DFT results

Compound & Space group & Method & Result & experimental value \\
\hline
Zr$_7$TaSi$_8$ & Cm, #8 & r2SCAN & ΔH$_f$ -0.91 eV/atom & - \\
ZrNb$_5$N$_6$ & P$\bar{6}$m2, #187 & r²SCAN+SOC & density of electronic states g(E) within roughly 0.4 eV on either side of the Fermi level 0.237 states/eV per atom & - \\
Ba$_2$MgZn$_3$Si$_4$ & P$\bar{4}$m2, #115 & r2SCAN & Fermi-level density of states 0.23 per eV per atom & - \\
Cr$_3$Co$_3$B$_4$ & Amm2, #38 & r2SCAN & shortest B–B distance 1.77 Å; d$_{NN}$(Co–B) 2.06 Å; d$_{NN}$(Cr–B) 2.21 Å & - \\
Ti & P6/mmm & r2SCAN & elastic stiffness C11 210 GPa; elastic stiffness C12 84.0 GPa; elastic stiffness C13 52.9 GPa; elastic stiffness C33 272 GPa; elastic stiffness C44 64.4 GPa & C11 = 178.9 GPa (300 K, measured polycrystal stiffness), C12 = 90.2 GPa (300 K, measured polycrystal stiffness), C13 = 60.8 GPa (300 K, measured polycrystal stiffness), C33 = 228.4 GPa (300 K, measured polycrystal stiffness), C44 = 70.5 GPa (300 K, measured polycrystal stiffness) \\
RbF (100) (Fm$\bar{3}$m)/BaTiO$_3$ (11$\bar{2}$0) (R3m) interface & - & r²SCAN+rVV10 & work of separation W$_{sep}$ 0.394 J/m2; shortest interfacial contact distance 2.59 Å; interface dipole potential -1.95 eV & - \\
scheelite SmVO$_4$ & - & r2SCAN & compression modulus 152 GPa & bulk modulus = 133 GPa (powder, high-pressure XRD in methanol-ethanol-water) \\
Ca$_2$ZrVO$_6$ & P2$_1$/c, #14 & r²SCAN+U & depth of the opposite-spin VBM below the overall VBM 1.64 eV; fully spin-polarised energy range at the bottom of the conduction band 0.68 eV & - \\